First-principles data

Formula & Space group & Case & Theory & Remark & Result & observed \\
\hline
KNaB2O4 & R3 & - & r²SCAN & - & crystallographic density D$_{x}$ 2.44 g/cm³; signed distance to the hull of all other phases (positive above) 27 meV per atom; cohesive energy E$_{c}$ 5.61 eV atom⁻¹ & - \\
KMgScTe$_{3}$ & Cmcm, orthorhombic & - & r²SCAN & - & mean atomic volume 32.8 Å³/atom & - \\
zincblende BeSe & F$\bar{4}$3m, cubic & uniaxially strained by -0.75% along [111] & PBEsol & without LO-TO splitting & highest optical phonon frequency at Γ 516 cm⁻¹ & BeSe (F-43m): highest zone-centre phonon = 501 cm⁻¹ (film, Raman scattering) \\
MgZnO$_{2}$ & R$\bar{3}$m, rhombohedral & - & r²SCAN & - & crystallographic density D$_{x}$ 5.32 g/cm³; signed distance to the hull of all other phases (positive above) 49 meV per atom; cohesive energy E$_{c}$ 4.46 eV atom⁻¹ & - \\
Co$_{3}$ZnN & Pm$\bar{3}$m, cubic & moments aligned ferromagnetically & PBE & - & density of states within about 0.4 eV of the Fermi energy 0.926 states/eV per atom; spin polarization near the Fermi level -39.05 %; max. atomic spin moment m$_{s}$ 0.946 μ_B & - \\
KMn$_{2}$AuP$_{2}$ & I4mm, tetragonal & - & r²SCAN+rVV10 & - & maximum eigenvalue of the hole effective-mass tensor 1.17 m_e; splitting between the top two valence bands at the VBM 0.08 eV; minimum energy separation to the next conduction band for states near the CBM 1.17 eV; smallest energy separation to the next band among states near the valence band maximum 0.01 eV & - \\
B2 ScPt & Pm-3m & - & r²SCAN & - & crystallographic density D$_{x}$ 11.25 g/cm³; signed distance to the hull of all other phases (positive above) 15 meV per atom; cohesive energy E$_{c}$ 6.16 eV atom⁻¹; DOS at E$_{F}$ 0.54 per eV per atom & - \\
(0001) Hg$_{2}$Zr$_{5}$N$_{4}$ surface & R$\bar{3}$m, rhombohedral & - & r²SCAN & - & work function 4.35 eV & - \\
Rb$_{2}$LiAlCl$_{6}$ & Fm$\bar{3}$m, cubic & - & r²SCAN+rVV10 & - & mean atomic volume 23.4 Å³/atom & - \\
Cu2P2SeS & Cc & - & r²SCAN & without LO-TO splitting & highest optical phonon frequency at Γ 459 cm⁻¹ & - \\
B2NP & P-4m2 & - & r²SCAN & - & mean atomic volume 8.6 Å³/atom & - \\
Dy$_{2}$SiTe & Fd$\bar{3}$m, cubic & - & r²SCAN & - & mean atomic volume 27.3 Å³/atom & - \\
triclinic BiTaO$_{4}$ & - & temperature: 300 & r²SCAN & - & maximum directional lattice thermal conductivity at 300 K from the Boltzmann transport equation with r2SCAN 2.50 W/mK; directionally averaged lattice thermal conductivity κ$_{l}$ at 300 K for a monoisotopic composition (Peierls–Boltzmann equation, r2SCAN) 2.13 W/mK; 4-phonon to total scattering rate ratio for heat-carrying modes (phonon BTE, r2SCAN, 300 K) 11 %; phonon mean-free-path at a normalised accumulated thermal conductivity of 0.5 at 300 K (Peierls–Boltzmann equation, r²SCAN) 10.2 nm & - \\
BaCdIn$_{2}$Pb & I4mm, tetragonal & - & r²SCAN & - & α$_{sol}$ (flat surface) 37 %; −Re(ε)/Im(ε) at a wavelength of 532 nm 0.37; reflectance at 532 nm 63 %; daylight transmittance at a film thickness of 10 nm 17 %; polarization-dependent reflectance difference (532 nm) 4 points & - \\
Rb$_{3}$AsSe$_{4}$ & R3c, rhombohedral & - & PBEsol & - & formation energy -0.78 eV atom⁻¹ & - \\
HgTaS$_{2}$ & P6$_{3}$/mmc, hexagonal & - & rev-vdW-DF2 & - & crystallographic density D$_{x}$ 8.50 g/cm³; DOS at E$_{F}$ 0.62 per eV per atom & - \\
MoSeTe & R3m, rhombohedral & 2D slab, 2L & SevenNet-0+D3(BJ) (machine-learned potential) & - & cleavage energy 0.58 J m⁻² & - \\
NaPdF$_{4}$ & P2$_{1}$/c, monoclinic & - & PBE, unrelaxed & - & PBE average altermagnetic splitting 0.021 eV; maximum altermagnetic spin splitting (PBE) 0.10 eV; maximum local magnetic moment (PBE) 0.39 μ_B & - \\
WNbGeSi$_{3}$ & P4mm, tetragonal & - & r²SCAN & - & lowest zone-center optical phonon frequency (negative if imaginary) 145.4 cm⁻¹; phonon-induced electrical resistivity in the c direction at 300 K 48.24 uOhm cm; λ$_{e}$-ph 0.207; electron MFP at 300 K 13.59 nm & - \\
PtCd & P4/mmm, tetragonal & - & r²SCAN & - & calculated electronic band gap 0.00 eV & - \\
HfW3O8 & P3m1 & - & HSE06 & - & mean atomic volume 11.5 Å³/atom & - \\
Li$_{4}$Sr$_{3}$Sb$_{4}$ & Immm, orthorhombic & - & PBEsol with the coupling to phonons & - & Sommerfeld coefficient 5.51 mJ/(mol K²) & - \\
β-GaS & - & - & HSE06 & - & formation energy -0.76 eV atom⁻¹ & formation enthalpy = -194.1 kJ/mol (298 K) \\
RbLuAgTe4 & P4/nmm & - & PBEsol & - & crystallographic density D$_{x}$ 6.97 g/cm³; DOS at E$_{F}$ 0.26 per eV per atom & - \\
Rb$_{2}$LiAlF$_{6}$ & Fm$\bar{3}$m, cubic & - & r²SCAN & - & calculated electronic band gap 8.67 eV & - \\
Cs$_{2}$Pd$_{2}$WS$_{4}$ & C222, orthorhombic & - & r²SCAN+rVV10 & - & calculated smallest direct band-gap energy E$_{g}$,dir 0.88 eV & - \\
CuSe$_{2}$ & R$\bar{3}$m, rhombohedral & - & PBEsol & - & phonon-limited electrical resistivity at 300 K in the lowest-resistivity direction 18.73 uOhm cm; resistivity anisotropy ρ$_{max}$/ρ$_{min}$ 1.52; resistivity due to phonon scattering at 77 K, calculated with Ziman's formula 4.97 uOhm cm; temperature coefficient of resistivity (TCR) due to electron-phonon scattering at 300 K 0.35 % per K; Drude relaxation time at 300 K 7.7 fs; ħω_p (PBEsol) 5.12 eV & CuSe2 (phase not stated): plasma energy = 5.4 eV (approximate, free-carrier part with interband transitions removed, reflectivity Drude-oscillator fit) \\
NbOI$_{2}$ & C2, monoclinic & - & r²SCAN+rVV10 & - & shear modulus G 20 GPa; E-modulus 50 GPa & - \\
tetradymite-type Sb2Te2S & R-3m & - & r²SCAN, of the electrons alone, at long wavelengths & - & RI 4.602; birefringence δ 1.706 & - \\
InS & - & 2D slab, bilayer, one layer rotated by 180°, S directly above S & HSE06 & - & calculated minimum direct energy gap 2.449 eV & - \\
SnBrF & Aem2 & - & r²SCAN & - & crystallographic density D$_{x}$ 4.90 g/cm³; signed distance to the hull of all other phases (positive above) 20 meV per atom; cohesive energy E$_{c}$ 3.44 eV atom⁻¹ & - \\
SrAu2O4 & I41/a & - & HSE06 & - & calculated smallest direct band-gap energy E$_{g}$,dir 3.30 eV & - \\